Computed values

Crystal & Symmetry & Case & Functional & Remark & Volume [Å³/atom] & experimental value \\
\hline
PtLa$_2$Ge & P2$_1$/m, #11 & - & r2SCAN+rVV10 & - & 26.4 & - \\
In$_5$ScSr$_4$ & P4/mmm, #123 & - & r2SCAN & - & 30.8 & - \\
Bi$_2$Te$_2$Se & P2$_1$/m, #11 & - & MACE-MPA-0+D3(BJ) (machine-learned potential) & - & 32.3 & - \\
Au$_2$VZr$_5$ & P-4m2, #115 & - & BEEF-vdW & not the ground state & 20.2 & - \\
AuCdFrS$_2$ & Cmme, #67 & - & r2SCAN+rVV10 & - & 28.3 & - \\
Zr2Ni2GaBi & I-42d & - & r2SCAN & - & 18.6 & - \\
NbTaMg$_2$N$_4$ & P2/m, #10 & - & r2SCAN & - & 10.4 & - \\
Al$_4$Cu$_2$Li & R-3m, #166 & - & r2SCAN & - & 14.3 & - \\
InSc$_4$C$_2$Sb & P-6m2, #187 & - & r2SCAN & - & 18.3 & - \\
BaLiAs & P-6m2, #187 & - & r2SCAN+rVV10 & - & 26.8 & - \\
Ti2NiCu3Al2 & Pn-3m & - & r2SCAN & - & 13.1 & - \\
IrBa$_2$O$_5$ & Pnma, #62 & - & r2SCAN & - & 15.1 & - \\
HfScSb & P4/nmm, #129 & - & HSE06 & - & 22.8 & - \\
Al$_3$Ga$_5$Sb$_6$As$_2$ & Cm, #8 & - & PET-OMat-S (machine-learned potential) & - & 28.3 & - \\
LiTe$_2$F$_9$ & P-1, #2 & - & r2SCAN & - & 13.8 & - \\
ScPrTeO$_6$ & P-31c, #163 & - & r2SCAN & - & 13.9 & - \\
AlNiGd & P-62m, #189 & - & r2SCAN & - & 18.3 & - \\
GaAlNi$_2$Pd$_2$Pt$_2$ & Pmmm, #47 & 2 + 2 superlattice & r2SCAN & doubtful & 13.5 & - \\
VInI$_4$ & C2/m, #12 & - & r2SCAN+U+rVV10 & - & 35.6 & - \\
Mg8ZrHg7 & Pmm2 & - & r2SCAN & - & 20.6 & - \\
MnV$_2$P$_3$O$_{12}$ & C2/c, #15 & - & r2SCAN+U & - & 12.2 & - \\
BaP8 & P-1 & - & r2SCAN & - & 22.5 & - \\
Al$_5$Ni$_2$ & P6$_3$/mmc, #194 & - & r2SCAN & - & 13.9 & - \\
Cu$_2$GeSb$_2$ & I-42d, #122 & - & PET-OMat-S (machine-learned potential) & - & 23.7 & - \\
GaCsH$_2$ & Pnma, #62 & - & r2SCAN & - & 22.4 & - \\
MgBaSi & P4/nmm, #129 & - & r2SCAN & - & 28.3 & volume = 27.88 Å³/atom (diffraction) \\
Sn$_6$Si$_3$C & R3m, #160 & - & r2SCAN & - & 26.5 & - \\
Sn$_4$CuPd$_2$ & R-3m, #166 & +1% biaxial strain in the (11-20) plane & PBEsol & - & 20.6 & - \\
La4Bi2O & I4/mmm & - & r2SCAN+rVV10 & - & 29.7 & - \\
L12 Ni$_3$Pt & Pm-3m, #221 & +2% biaxial strain in the (110) plane & LDA & - & 11.6 & - \\
Fr2SeCl4 & I4/mmm & - & r2SCAN+rVV10 & - & 38.3 & - \\
TlLaCu2Cl6 & R-3 & - & r2SCAN & - & 30.6 & - \\